DFT results

Within r2SCAN+U+rVV10, monoclinic CaMn₅I₁₂ (space group C2/m) is found to have a bandgap calculated with spin–orbit coupling (SOC) of 2.63 eV.
Ba2TaS4 (space group I4/mmm) was studied in r2SCAN+rVV10, where its density of states at the Fermi energy including spin-orbit interaction equals 0.28 per eV per atom.
Within HSE, triclinic ZnCo₂SbO₆ (space group P1) (remark: In HSE06's run a moment on Co fell from 1.95 to 0.01 μB. In many like cases that we examined, a state that kept its moment lay lower in HSE06, so this gap may be a higher state's, and far off) is found to have a calculated band gap Eg of 3.14 eV.
tetragonal Au₂HgGeTe₄ (space group I-42m) was studied in r2SCAN+SOC, where its average DOS within approximately ±0.2 eV of the Fermi level equals 0.099 states/eV per atom.
Within GGA-PBEsol, hexagonal ZrAuPb (space group P-6m2) is found to have a calculated band gap Eg of 0.00 eV.
Within HSE, a Ge_Zr-Ca_Zr pair in baddeleyite (ZrO₂) (remark: the host may rearrange around Ca_Zr–Ge_Zr(0); the host may rearrange around Ca_Zr(0)) is found to have an Eb for Ca_Zr⁰ + Ge_Zr⁰ ⇌ (Ca_Zr-Ge_Zr)⁰ (energy released on pairing) of 0.93 eV.
Within r²SCAN, orthorhombic TiRuSi (space group Ima2) is found to have a DOS at EF of 0.31 per eV per atom.
LiAlSe2 (space group P-4m2) was studied in r2SCAN+rVV10, where its E_form equals -1.23 eV/atom.
Within LDA, cubic ScPd₂Ga (space group Fm-3m) (remark: doubtful: it includes the strain energy of another functional's geometry) is found to have an E_form of -0.89 eV/atom.
orthorhombic Al₅PBi₂Sb₂ (space group Imm2) was studied in TPSS, where its hole effective mass mh* harmonically averaged over directions equals 0.138 mₑ.
Within HSE, monoclinic Cd₄SnSTe₂Se₂ (space group C2/m) is found to have a calculated band gap Eg of 0.00 eV.
Within HSE, a V_F center in monoclinic BaTi₂F₁₀ (space group C2/c) (8f lattice site located at 0.08, 0.36, 0.55) (remark: further charges may be stable) is found to have a donor level (+1/0) above Ev of 5.22 eV and a donor level (+1/0) below Ec of 0.98 eV.
Within r²SCAN, tetragonal TiV₂Cu (space group P4mm) is found to have a largest sphere-integrated spin magnetic moment of 1.74 μB.
Within GAM, orthorhombic K₂UO₄ (space group Cmmm) (remark: without LO-TO splitting) is found to have a highest-frequency Γ mode without LO–TO splitting of 668 cm^-1.
Within r²SCAN, hexagonal La₅Ge₃P (space group P6₃/mcm) is found to have a mean energy of the filled germanium 4p states measured from the Fermi level of -1.35 eV, an occupation n_3p per P atom of 3.6 and a mean energy of the filled phosphorus 3p states measured from the Fermi level of -2.43 eV.
NiS2O6 (space group R3) was studied in r2SCAN+U+rVV10, where its elastic stiffness constant C15 equals 3.3 GPa.
Within r²SCAN, orthorhombic La₃GaOS₅ (space group Pnma) is found to have an occupation n_5d per La atom of 1.5, a La 5d-band center vs. VBM (occupied states) of -2.65 eV, an occupation n_4f per La atom of 0.2, a La 4f-band center vs. VBM (occupied states) of -1.68 eV, an occupation n_4s per Ga atom of 0.9 and a Ga 4s-band center vs. VBM (occupied states) of -7.84 eV.
Experimentally, Sc3SnB (Pm-3m) has a volume of 19.10 Å³/atom (diffraction). Within LDA, cubic Sc₃SnB (space group Pm-3m) (compare: elements) is found to have a DFT-LDA atomic volume of 18.86 Å³ per atom and an energy of formation ΔEf (DFT-LDA) of -0.646 eV/atom.
melt-quenched amorphous ZrGeTeOx (Zr:Ge:Te = 77:5:18) was studied in r2SCAN+rVV10 (remark: a learned potential made the glass; this method failed its lab check; its conductivities tend to be low), where its κAF(600 K) equals 0.994 W/(m K).
an AlSn gate on ZrO₂ was studied in r2SCAN with HSE06 band edges (remark: a learned potential made the glass; doubtful), where its EF − Ev at the interface equals 4.188 eV.
tetragonal Y₅Rh₂Sn (space group I4/mcm) was studied in r²SCAN, where its occupation n_4d per Y atom equals 1.9, its mean energy of the filled yttrium 4d states measured from the Fermi level equals -1.93 eV, its occupation n_4d per Rh atom equals 8.4, its mean energy of the filled rhodium 4d states measured from the Fermi level equals -2.55 eV, its occupation n_5s per Sn atom equals 1.4 and its mean energy of the filled tin 5s states measured from the Fermi level equals -7.65 eV.
Within r²SCAN, tetragonal Mn₂FeB₂ (space group P4/mbm) is found to have a R(450 nm) of 47 %, a R(550 nm) of 59 %, a R(633 nm) of 61 % and a R(650 nm) of 61 %.
2H-YCuO₂ (space group P6₃/mmc) (+2.4% (10-10) biaxial strain, out-of-plane dimension fixed) was studied in LDA, where its electron effective mass equals 0.66 mₑ.
Within r²SCAN, Sc4SbAsSe2 (space group P2/m) is found to have a plasma energy of 4.01 eV, a root-mean-square Fermi velocity of 5.37 ×10⁵ m/s, a ρλ of 17.3 ×10⁻¹⁶ Ω m², a ħω_p,min of 3.67 eV, a maximum plasma frequency of 4.25 eV and a resistivity × MFP along the best axis of 15.7 ×10⁻¹⁶ Ω m².